With DFT-r2SCAN, we obtain for Ti2InSn [P4/mmm] a ΔE$_{f}$ of -0.3 eV/atom.
Calculations on Ni$_{5}$ScP [#123] with DFT-r2SCAN yield a ΔE$_{f}$ of -0.5 eV/atom.
Calculations on CuBiSrS$_{3}$ [#63] with DFT-r2SCAN yield a ΔE$_{f}$ of -1.1 eV/atom.
With r²SCAN+rVV10, we obtain for AuK$_{5}$O$_{2}$ [#63] a ΔE$_{f}$ of -0.9 eV/atom.
Calculations on NbK$_{2}$O$_{3}$F [#107] with DFT-HSE06 yield a ΔE$_{f}$ of -2.7 eV/atom.
With r²SCAN-L, we obtain for Cu$_{2}$PdCo$_{5}$O$_{2}$ [#139] (remark: doubtful: it includes the strain energy of another functional's geometry) a ΔE$_{f}$ of 0.0 eV/atom.
With r²SCAN+rVV10, we obtain for C$_{14}$H$_{8}$Cl$_{4}$N$_{2}$OS [#2] a ΔE$_{f}$ of -0.1 eV/atom.
With DFT-r2SCAN, we obtain for SnAl$_{4}$Zn$_{3}$Sr$_{2}$ [#115] a ΔE$_{f}$ of -0.3 eV/atom.
Calculations on In$_{4}$Pd$_{5}$Hf [#123] with DFT-r2SCAN yield a ΔE$_{f}$ of -0.6 eV/atom.
With DFT-r2SCAN, we obtain for IrCoSb$_{2}$ [#164] a ΔE$_{f}$ of -0.1 eV/atom.
Calculations on RhPrO$_{3}$ [#62] with r²SCAN+rVV10 yield a ΔE$_{f}$ of -2.4 eV/atom. Experimentally, RhPrO3 (Pnma) has a formation enthalpy of -1176 kJ/mol (extrapolated from measurements at 875 to 1,325 K, at 298 K, from a solid-state electrochemical cell).
Calculations on Ga$_{3}$Fe$_{4}$Ag$_{5}$Se$_{12}$ [#5] with DFT-r2SCAN yield a ΔE$_{f}$ of -0.4 eV/atom.
Calculations on NiCuLa$_{3}$ [#63] with DFT-HSE06 yield a ΔE$_{f}$ of -0.1 eV/atom.
Calculations on ZnAgAu$_{2}$ [#166] with BEEF-vdW yield a ΔE$_{f}$ of -0.1 eV/atom.
Calculations on Ga$_{4}$Pd$_{2}$Sc$_{3}$ [#12] with DFT-r2SCAN yield a ΔE$_{f}$ of -0.8 eV/atom.
Calculations on Ir$_{7}$Tb$_{4}$Ge$_{6}$ [#229] with DFT-r2SCAN yield a ΔE$_{f}$ of -1.0 eV/atom.
Calculations on Sn$_{3}$Lu$_{5}$ [#193] with DFT-r2SCAN yield a ΔE$_{f}$ of -0.7 eV/atom.
Calculations on Pd$_{2}$CoLa$_{8}$ [#12] with DFT-r2SCAN yield a ΔE$_{f}$ of -0.3 eV/atom.
Calculations on FeGdCl [#164] with r²SCAN+rVV10 yield a ΔE$_{f}$ of -1.2 eV/atom.
Calculations on IrLa$_{2}$ [#139] (nonmagnetic calculation) with r²SCAN+rVV10 yield a ΔE$_{f}$ of -0.5 eV/atom.
With r²SCAN+U+rVV10, we obtain for HfCu$_{2}$O$_{3}$ [#59] a ΔE$_{f}$ of -2.0 eV/atom.
Calculations on VZr$_{2}$S$_{4}$Te$_{2}$ [#8] with r²SCAN+D3(BJ) yield a ΔE$_{f}$ of -1.3 eV/atom.
With DFT-r2SCAN, we obtain for NdErO$_{2}$CN$_{2}$ [#156] a ΔE$_{f}$ of -2.3 eV/atom.
With r²SCAN+rVV10, we obtain for rubidium terbium telluride (RbTbTe2) [R-3m] a ΔE$_{f}$ of -1.7 eV/atom.
With BLYP, we obtain for barium aluminum bismuth antimonide (Ba<sub>2</sub>Al<sub>6</sub>BiSb) [Amm2] (remark: doubtful: it includes the strain energy of another functional's geometry) a ΔE$_{f}$ of -0.3 eV/atom.
With DFT-r2SCAN, we obtain for CuTlGeS4 [I-4] a ΔE$_{f}$ of -0.4 eV/atom.
Calculations on normal spinel SnMg$_{2}$O$_{4}$ [#227] with SOGGA11 yield a ΔE$_{f}$ of -1.9 eV/atom.
With DFT-r2SCAN, we obtain for Y3Ni2Cu [P4/mmm] a ΔE$_{f}$ of -0.3 eV/atom.
With PET-MAD-S 1.6 (machine-learned potential), we obtain for CdCa [#227] a ΔE$_{f}$ of -0.2 eV/atom.
Calculations on InAuMgS$_{3}$ [#160] with HSEsol yield a ΔE$_{f}$ of -0.8 eV/atom.
Calculations on Ca2CuAu4Ga3 [P-4m2] with DFT-r2SCAN yield a ΔE$_{f}$ of -0.5 eV/atom.
With DFT-r2SCAN, we obtain for alpha-MnSe [#225] a ΔE$_{f}$ of -0.9 eV/atom. In the lab, it shows a formation enthalpy of -177.9 kJ/mol (α, 298 K).